formula; space group; case; method; result; observed
C15 W₂Hf; Fd3̄m; uniaxial strain ε = +1% along [111]; DFT (PBEsol); "density of states within about 0.2 eV of the Fermi level 0.431 states/eV per atom; Drude plasma energy (mean over directions) 4.714 eV; Drude plasma energy (in the basal plane) 4.732 eV; Drude plasma energy (along c) 4.678 eV; resistivity times mean free path, ρλ (mean over directions) 14.68 10⁻¹⁶ Ω m²; resistivity times mean free path, ρλ (in the basal plane) 14.59 10⁻¹⁶ Ω m²"; -
fluorite-type strontium difluoride; -; at a pressure of 20 GPa; HSE06+D3(BJ); calculated smallest direct gap 10.32 eV; -
palladium (Pd); -; at a pressure of 5 GPa; DFT-LDA; volume 14 Å³/atom; Pd (Fm-3m) at ambient pressure: volume = 14.75 Å³/atom (diffraction)
common salt (NaCl); -; -0.75% isotropic strain within the (001) plane; r2SCAN meta-GGA; lowest optical phonon at the zone centre (negative if imaginary) 175.5 cm⁻¹; -
NaCl-type lutetium monosulfide; -; -; DFT (PBE); "density of states within about 0.2 eV of the Fermi level 0.427 states/eV per atom; mean Fermi velocity 9.102 10⁵ m/s; Drude plasma energy (mean over directions) 7.409 eV; resistivity times mean free path, ρλ (mean over directions) 9.179 10⁻¹⁶ Ω m²"; -
VMg₂N₃; Cmc2₁; -; r2SCAN meta-GGA; "density 3.27 g/cm³; energy above competing phases -120 meV/atom; cohesive energy 4.90 eV/atom"; -
IrFeMn₆Ge; Pmn2₁; -; r2SCAN meta-GGA; energy of formation -0.2 eV/atom; -
zinc carbide (ZnC₂); P3̄m1; -; DFT-LDA; "density 4.61 g/cm³; states at Fermi level 0.08 per eV per atom"; -
CrMnCs₂S₄; C2; -; r2SCAN+rVV10; calculated band gap 0.8 eV; -
HfGeTe₄; Cmc2₁; -; HSE06 hybrid DFT; calculated band gap 0.8 eV; band gap = 0.6 eV (UV-vis-NIR absorption)
KInSe2; I4/mcm; -; HSE06@PBE; calculated band gap 2.6 eV; KInSe2 (C2/c): optical gap = 2.71 eV (at an unstated temperature, from a Tauc plot of absorption, on a film)
rutile MoO2; P42/mnm; -; r2SCAN+U; "density 6.13 g/cm³; states at Fermi level 0.095 per eV per atom"; MoO2 (distorted rutile, P21/c): density = 6.47 g/cm³
Zn₂Ni₃Lu; P6/mmm; -; r2SCAN meta-GGA; bulk modulus 140 GPa; -
NaCl-type potassium hydride; -; -; DFT-LDA; volume 21 Å³/atom; volume = 23.15 Å³/atom (diffraction)
ZnLa₂SiO₆; P4/mmm; -; DFT (PBEsol); volume 11 Å³/atom; -
TiSiC2; R3m; +1% uniaxial strain along [1-100]; SCAN; calculated smallest direct gap 1.675 eV; -